DFT results

Pd-Au-Al compound Pd5AuAl6 (space group Cmmm) by r²SCAN -> energy above the hull (EAH) 46 meV/atom, energy of cohesion 4.59 eV atom⁻¹, DOS at EF 0.27 per eV per atom, bare Sommerfeld coefficient 7.6 mJ/(mol K²), mass per unit volume 8.51 g/cm^3, DFT+SOC formation energy -0.800 eV atom⁻¹
BeMgSi2As4 (space group I-4) by PET-OMAD-S (machine-learned potential) -> mean coefficient of linear thermal expansion at T = 300 K 4.020 ppm/°C, mode-averaged Grüneisen parameter at T = 300 K 0.488, heat capacity at 300 K under constant pressure 172.40 J/(mol K), S at 298.15 K 213.52 J/(mol K)
Ca3BiN (space group P63/mmc) by r2SCAN+rVV10 -> CV at 50 K 35.0 J/(mol K), CV at 100 K 68.5 J/(mol K), CV at 200 K 100.0 J/(mol K), CV at 298 K 111.5 J/(mol K), CV at 600 K 121.0 J/(mol K), CV at 1000 K 123.5 J/(mol K)
Ta5Ru (space group Cmmm), +1.5% uniaxial strain along [100] by PBEsol+DMFT -> electronic specific heat coefficient 11.244 mJ/(mol K²)
CoNi2 (space group I4/mmm), +1% biaxial strain in the (001) plane, other dimensions held by PBEsol+DMFT -> electronic specific heat coefficient 77.91 mJ/(mol K²)
Zr5BN4 (space group I4/m) by r²SCAN -> energy above the hull (EAH) 20 meV/atom, energy of cohesion 7.10 eV atom⁻¹, DOS at EF 0.26 per eV per atom, bare Sommerfeld coefficient 6.2 mJ/(mol K²), mass per unit volume 6.93 g/cm^3
BeTe (beryllium telluride) (space group Cmc2_1) by r²SCAN -> mean coefficient of linear thermal expansion at T = 300 K 7.560 ppm/°C, mode-averaged Grüneisen parameter at T = 300 K 0.890, heat capacity at 300 K under constant pressure 41.68 J/(mol K), S at 298.15 K 52.76 J/(mol K); vs observed: BeTe (F-43m): linear thermal expansion coefficient = 7.66 10⁻⁶/K (300 K, handbook value)
WVS3Se (space group P3m1), at 4 GPa by PBEsol+DMFT -> electronic specific heat coefficient 11.856 mJ/(mol K²)
Ca-Ni-Pb compound Ca4Ni4Pb (space group C2/m) by PBEsol+DMFT -> electronic specific heat coefficient 17.244 mJ/(mol K²)
RhZr3S6 (rhodium zirconium sulfide) (space group R-3) by r²SCAN -> energy above the hull (EAH) 40 meV/atom, energy of cohesion 5.60 eV atom⁻¹, DOS at EF 0.31 per eV per atom, bare Sommerfeld coefficient 7.3 mJ/(mol K²), mass per unit volume 4.76 g/cm^3
LaPdP (lanthanum palladium phosphide) (space group P6_3/mmc) by r²SCAN -> energy above the hull (EAH) 0.0 meV/atom, energy of cohesion 5.25 eV atom⁻¹, DOS at EF 0.16 per eV per atom, bare Sommerfeld coefficient 1.14 mJ/(mol K²), mass per unit volume 7.23 g/cm^3
TcO3F (space group P2_1/c) by r2SCAN+rVV10 -> vibrational contribution to the entropy at 50 K 11.0 J/(mol K), vibrational contribution to the entropy at 100 K 31.5 J/(mol K), vibrational contribution to the entropy at 200 K 72.0 J/(mol K), vibrational contribution to the entropy at 298 K 104.5 J/(mol K), vibrational contribution to the entropy at 600 K 176.0 J/(mol K), vibrational contribution to the entropy at 1000 K 235.5 J/(mol K)
hcp Y by r²SCAN -> vibrational contribution to the entropy at 50 K 5.7 J/(mol K), vibrational contribution to the entropy at 100 K 17.1 J/(mol K), vibrational contribution to the entropy at 200 K 32.5 J/(mol K), vibrational contribution to the entropy at 298 K 42.1 J/(mol K), vibrational contribution to the entropy at 600 K 59.3 J/(mol K), vibrational contribution to the entropy at 1000 K 72.0 J/(mol K); vs observed: standard entropy = 44.4 J/(mol K) (298.15 K, evaluated compilation)
La2ZnP (space group Cmcm) by r2SCAN+rVV10 -> energy above the hull (EAH) 47 meV/atom, energy of cohesion 4.44 eV atom⁻¹, DOS at EF 0.77 per eV per atom, bare Sommerfeld coefficient 7.24 mJ/(mol K²), mass per unit volume 5.54 g/cm^3
LaCoPdGe2 (lanthanum cobalt palladium germanide) (space group I-4m2) by r²SCAN -> energy above the hull (EAH) 0.0 meV/atom, energy of cohesion 4.82 eV atom⁻¹, DOS at EF 0.39 per eV per atom, bare Sommerfeld coefficient 4.60 mJ/(mol K²), mass per unit volume 8.01 g/cm^3
Fe-Rh-Al compound FeRhAl2 (space group P4/mmm) by PBEsol+DMFT -> electronic specific heat coefficient 11.612 mJ/(mol K²)
URu6P4 (uranium ruthenium phosphide) (space group P-6m2) by r²SCAN -> energy above the hull (EAH) 0.0 meV/atom, energy of cohesion 5.93 eV atom⁻¹, DOS at EF 0.63 per eV per atom, bare Sommerfeld coefficient 16.4 mJ/(mol K²), mass per unit volume 10.47 g/cm^3, DFT+SOC formation energy -0.767 eV atom⁻¹
τ-boride Co20Ti3B6 by r²SCAN -> vibrational contribution to the entropy at 50 K 20 J/(mol K), vibrational contribution to the entropy at 100 K 128 J/(mol K), vibrational contribution to the entropy at 200 K 403 J/(mol K), vibrational contribution to the entropy at 298 K 626 J/(mol K), vibrational contribution to the entropy at 600 K 1088 J/(mol K), vibrational contribution to the entropy at 1000 K 1444 J/(mol K)
YNbO4 (yttrium niobium oxide) (space group P2/c) by PET-OMAD-S (machine-learned potential) -> mean coefficient of linear thermal expansion at T = 300 K 7.394 ppm/°C, mode-averaged Grüneisen parameter at T = 300 K 1.272, heat capacity at 300 K under constant pressure 115.80 J/(mol K), S at 298.15 K 111.00 J/(mol K)
La-Ni-Ga compound LaNi2Ga (space group R-3m) by PBEsol+DMFT -> electronic specific heat coefficient 8.616 mJ/(mol K²)
germanium-tellurium-sulfur glass (25 at.% Ge, 27 at.% Te and 48 at.% S) by r2SCAN+rVV10 (remark: a learned potential made the glass) -> lattice vibrational entropy at 300 K 4.40 k_B per atom, ZPE 35.3 meV/atom
Sc2PdGe3 (space group Cm) by r²SCAN -> energy above the hull (EAH) 114 meV/atom, energy of cohesion 4.65 eV atom⁻¹, DOS at EF 0.54 per eV per atom, bare Sommerfeld coefficient 7.68 mJ/(mol K²), mass per unit volume 6.41 g/cm^3
Ti3GaC (space group Pm-3m) by PBEsol+DMFT -> electronic specific heat coefficient 8.495 mJ/(mol K²)
Sc-Ru-Fe-Co compound Sc6Ru4FeCo (space group P4/mmm), +3% uniaxial strain along [100] by PBEsol+DMFT -> electronic specific heat coefficient 56.63 mJ/(mol K²)